Simulation summary

formula; symmetry; system; method; remark; result; lab value
MnCo5Ga6; P4/mmm; -; DFT-r2SCAN; -; "theoretical density 8.85 g/cm^3; formation energy with respect to competing phases 29 meV/atom; energy of cohesion 3.84 eV atom⁻¹; density of states at the Fermi energy 0.34 per eV per atom"; -
Y2Sc2BiSb; I4mm, tetragonal; 121Sb Mössbauer spectrum; r²SCAN+rVV10; -; "Sb isomer shift δ (vs. InSb) 2.04 mm/s; quadrupole coupling eQV_zz at the Sb site -0.52 mm/s; principal component of the electric field gradient at the antimony site 1.19 ×10²¹ V/m²; EFG asymmetry (Sb) 0.00"; -
Cu2ReCl6; R-3, rhombohedral; -; r²SCAN+rVV10 shifted to the HSE06 gap; -; "n_⊥c (λ = 589 nm) 2.94; RI at 589 nm (along c) 2.35"; -
Ga2AlCrO6; R3, rhombohedral; -; r²SCAN+U; -; "per-atom electron population of the occupied Cr(3d) states 4.1; centroid of the occupied Cr 3d PDOS (E_VBM = 0) -1.90 eV; per-atom electron population of the occupied O(2p) states 5.0; centroid of the occupied O 2p PDOS (E_VBM = 0) -3.30 eV"; -
BaPbHfNbO6; P4/nmm, tetragonal; -; MACE-MPA-0 (machine-learned potential); -; heat of formation -2.79 eV atom⁻¹; -
Ti2Pd2AlSb; I-42d; Pd vacancy; r²SCAN with HSE06 band edges; further charges may be stable; "number of singly occupied orbitals in the +1 charge state 1; number of singly occupied orbitals in the 0 charge state 0.00"; -
barium dititanate (BaTi2O5); Pnma, orthorhombic; -; DFT-r2SCAN; -; "one-dimensional rms displacement of Ba atoms at 0 K 0.038 Å; one-dimensional rms displacement of Ti atoms at 0 K 0.039 Å; one-dimensional rms displacement of O atoms at 0 K 0.058 Å"; -
lithium metagermanate (Li2GeO3); Cmc21, orthorhombic; -; PBE0; of the electrons alone, at long wavelengths; "index of refraction (n) 1.66; birefringence Δn 0.0308"; refractive index 1.73 (orthorhombic, at 589 nm)
HfNb3Si2C6; P3m1; -; MACE-MPA-0 (machine-learned potential); -; volume 13.5 Å3/atom; -
amorphous Ge–Si–Sb–Te (36 at.% Ge, 17 at.% Si, 16 at.% Sb and 31 at.% Te); -; -; r²SCAN+rVV10; "a learned potential made the glass; this method failed its lab check; its conductivities tend to be low"; k_AF (T = 600 K) 0.165 W/(m K); -
La4MgFe; F-43m; -; DFT-r2SCAN; -; "shear elastic modulus 13.4 GPa; Young's modulus 34.9 GPa; transverse contraction ratio 0.30; theoretical density 5.69 g/cm^3; bulk modulus under hydrostatic loading 29.1 GPa; universal anisotropy 0.06"; -
rock-salt europium monoxide; -; -; vdW-DF-cx; -; volume 15.5 Å3/atom; volume 17.01 Å³/atom (diffraction)
scandium trialuminide (ScAl3); P63/mmc, hexagonal; -; DFT-r2SCAN; -; product of resistivity and electron mean free path along the least favourable axis 22.9 ×10⁻¹⁶ Ω m²; -
gallium telluride (GaTe); R3m, rhombohedral; electron carriers; HSE06 + spin-orbit coupling; -; "thermopower S with 1e+18 carriers/cm³ at 300 K -435 μV/K; thermopower S with 1e+19 carriers/cm³ at 300 K -242 μV/K; thermopower S with 1e+20 carriers/cm³ at 300 K -84 μV/K; thermopower S with 1e+21 carriers/cm³ at 300 K -31 μV/K"; -
MgScGaO4; Imma; at 600 K; DFT-r2SCAN; -; "median MFP of heat-carrying phonons 68 nm; median phonon group velocity (heat-carrying modes) 4.5 km/s; median lifetime of heat-carrying phonons 12 ps"; -
Rb3La2AcTe6; C2/m, monoclinic; -; r²SCAN+rVV10; -; "energy above the ground-state hull 2 meV/atom; energy of cohesion 4.23 eV atom⁻¹; theoretical density 5.12 g/cm^3; ΔH_f (incl. SOC) -1.743 eV atom⁻¹"; -
MnV4Se8; F-43m; -; DFT-r2SCAN; -; "one-dimensional rms displacement of Mn atoms at 298 K 0.093 Å; one-dimensional rms displacement of V atoms at 298 K 0.085 Å; one-dimensional rms displacement of Se atoms at 298 K 0.089 Å"; -
NaAg2Be2F7; R32, rhombohedral; -; DFT-r2SCAN; -; "electron effective mass m_n* (density of states) 0.82 mₑ; electron effective density of states (Nc) at 300 K 1.9e+19 cm⁻³; hole mass 23 mₑ; m_dh* 23 mₑ; 300 K effective density of valence-band states N_V 2.8e+21 cm⁻³; energy separation ΔE to the next valence band 0.00 eV"; -
PdVSe4; Cm; -; r²SCAN+rVV10; -; bulk modulus under hydrostatic loading 31.5 GPa; -
AgZn5; F-43m, cubic; -; DFT-HSE06; -; heat of formation 0.01 eV atom⁻¹; -
orthorhombic YGe(010)/orthorhombic Sb2Se3(101) interface; -; -; r²SCAN+rVV10; this method failed a lab check: work of separation; work of interfacial separation 1.38 J m-2; -
wadsleyite (magnesium orthosilicate); Imma, orthorhombic; interstitial Na atom (Na_i); r²SCAN, against HSE06's band edges; -; "E_C − E_D 1.19 eV; deepest defect energy level (above the VBM or below the CBM, whichever is closer) 1.19 eV"; -
ScMgIn2; P4/mmm, tetragonal; -; DFT-r2SCAN; -; product of resistivity and electron mean free path along the least favourable axis 17.1 ×10⁻¹⁶ Ω m²; -
rutile MgF2; P42/mnm; -; DFT-r2SCAN; -; d_NN(Mg–F) 1.98 Å; -
Co7NiSi16; Fm-3m, cubic; -; DFT-r2SCAN; -; "theoretical density 5.09 g/cm^3; formation energy with respect to competing phases -2 meV/atom; energy of cohesion 5.08 eV atom⁻¹; density of states at the Fermi energy 0.31 per eV per atom"; -
HfZr2TiN4; Pmm2, orthorhombic; -; SevenNet-l3i5 (machine-learned potential); -; lowest zone-center optical phonon frequency (negative if imaginary) 149.5 1/cm; -
Ba8P5; C2/m, monoclinic; -; r²SCAN+rVV10; -; "product of resistivity and electron mean free path along the least favourable axis 500 ×10⁻¹⁶ Ω m²; transport spin polarization P_t 49 %"; -
gallium fluoride (GaF3); R-3c, rhombohedral; valence-band holes; r²SCAN + spin-orbit coupling; The holes are so heavy that they may hop rather than move in bands, which the calculation assumes; "maximum PF/τ at 300 K 22 ×10¹⁰ W/(m K² s); maximum PF/τ at 600 K 23 ×10¹⁰ W/(m K² s); maximum PF/τ at 900 K 21 ×10¹⁰ W/(m K² s)"; -
KScO2; R-3m, rhombohedral; calculated at 300 K; DFT-r2SCAN; -; "cubic anharmonic force as a percentage of the harmonic force at classical thermal displacements 16; four-phonon share of heat-carrying phonon scattering in per cent 7; 100 × κ_C/(κ_P + κ_C) 2"; -
SnBrF(019); Pnma, orthorhombic; -; DFT-r2SCAN; -; γ_surf 0.09 J m-2; -
MgV4O9; P4/n; -; r²SCAN+U; -; "d_NN(V–O) 1.61 Å; d_NN(Mg–O) 2.27 Å"; -
BaLaPd2P2; P-3m1, trigonal; at a pressure of 6 GPa; DFT-PBEsol; -; volume 20.7 Å3/atom; -